Computed values

cubic boron monoarsenide [F4̄3m, no. 216], Hg_{B}, 1/16 substitution by mBJ → theoretical largest energy gap near the Fermi level 1.143 eV, theoretical HOMO-LUMO gap 0.000 eV; vs experiment: undoped BAs (zincblende, F-43m): band gap = 1.83 eV (single crystal, UV-Vis transmission)
orthorhombic B₅N₄P [Imm2, no. 44] by HSE06 → theoretical largest energy gap near the Fermi level 1.360 eV, theoretical HOMO-LUMO gap 1.360 eV